Simulation summary

O6PSrV in #14 by r²SCAN + SOC → valence-band spin splitting 0.00 meV, k-linear spin-splitting coefficient of the valence band 0.00 eV Å, conduction band spin-splitting energy 0.00 meV, coefficient α of the linear-in-k spin splitting in the conduction band 0.00 eV Å
Ge3Ni5Tb in #62 by r²SCAN → product of resistivity and electron mean free path along the least favourable axis 38.7 ×10⁻¹⁶ Ω m²
TlGeTe3 in P-31m by r²SCAN+rVV10 → average volume per atom 32.1 Å³/atom
breyite (CaSiO3) in P-1, electrons by r²SCAN + SOC → thermopower S with 1e+18 carriers/cm³ at 900 K -549 μV K⁻¹, thermopower S with 1e+19 carriers/cm³ at 900 K -352 μV K⁻¹, thermopower S with 1e+20 carriers/cm³ at 900 K -168 μV K⁻¹
CuFeSb in #129 by HSE06 → electronic density of states near the Fermi level (within about 0.2 eV) 0.203 states/eV per atom, degree of spin polarisation around EF 22.46 %, maximum local spin moment 2.916 Bohr magnetons; vs lab value: ordered moment 1.5 μB (for Fe, neutron powder diffraction)
BaSr2RuSb2O6 in P3m1, +1% biaxial strain in the (0001) plane by PET-MAD-S 1.6 (machine-learned potential) → strain energy per atom 1.673 meV/atom, mean biaxial stress (tension positive) 1.633 GPa
Li2MnNiO8Ti2 in #12 by r²SCAN+U → B0 131 GPa
β-N4Si3, O_i-O_N pair by r²SCAN → charge-state transition level (−/0) referenced to the VBM 0.78 eV, charge-state transition level (3−/−) referenced to the VBM 4.95 eV